Pd4Se (P-421c): calculated and measured properties

### Density
| source | value | notes |
|---|---|---|
| measured | 10.74 g/cm³ | pycnometry |
| r2SCAN meta-GGA | 10.59 g/cm³ | calculated |
| DFT (PBEsol) | 10.89 g/cm³ | calculated |
| DFT (PBE) | 10.37 g/cm³ | calculated |
| r2SCAN+rVV10 | 10.76 g/cm³ | calculated |
| HSE06 hybrid DFT | 10.69 g/cm³ | calculated |

### Lattice constant a
| source | value | notes |
|---|---|---|
| measured | 5.234 Å | tetragonal |
| measured | 5.23 Å | - |
| measured | 5.23 Å | - |
| measured | 5.232 Å | tetragonal |
| r2SCAN meta-GGA | 5.276 Å | calculated |
| DFT (PBEsol) | 5.219 Å | calculated |

### Lattice constant c
| source | value | notes |
|---|---|---|
| measured | 5.643 Å | - |
| measured | 5.646 Å | - |
| r2SCAN meta-GGA | 5.696 Å | calculated |
| DFT (PBEsol) | 5.639 Å | calculated |

### Band gap
| source | value | notes |
|---|---|---|
| measured | 0 eV | a metal, no gap |
| LAK | 0.00 eV | calculated |
| SCAN | 0.00 eV | calculated |
| SCAN+rVV10 | 0.00 eV | calculated |
| r2SCAN+rVV10 | 0.00 eV | calculated |
| rMS-RPBEl | 0.00 eV | calculated |
| MS0 | 0.00 eV | calculated |
| r2SCAN meta-GGA | 0.00 eV | calculated |
| DFT (PBE) | 0.00 eV | calculated |
| DFT-LDA | 0.00 eV | calculated |
| DFT (PBEsol) | 0.00 eV | calculated |
| r2SCAN+SOC | 0.00 eV | calculated |
| rSCAN | 0.00 eV | calculated |
| HSE06 hybrid DFT | 0.00 eV | calculated |
| OFR2 | 0.00 eV | calculated |

### Heat capacity at 300 K
| source | value | notes |
|---|---|---|
| measured | 32.75 cal/(mol K) | heat capacity, 298.15 K, adiabatic calorimetry |
| r2SCAN meta-GGA | 126 J/(K mol Pd4Se) | calculated |

### Superconducting temperature
| source | value | notes |
|---|---|---|
| measured | 0.42 K | - |
| r2SCAN meta-GGA | 0 K | calculated |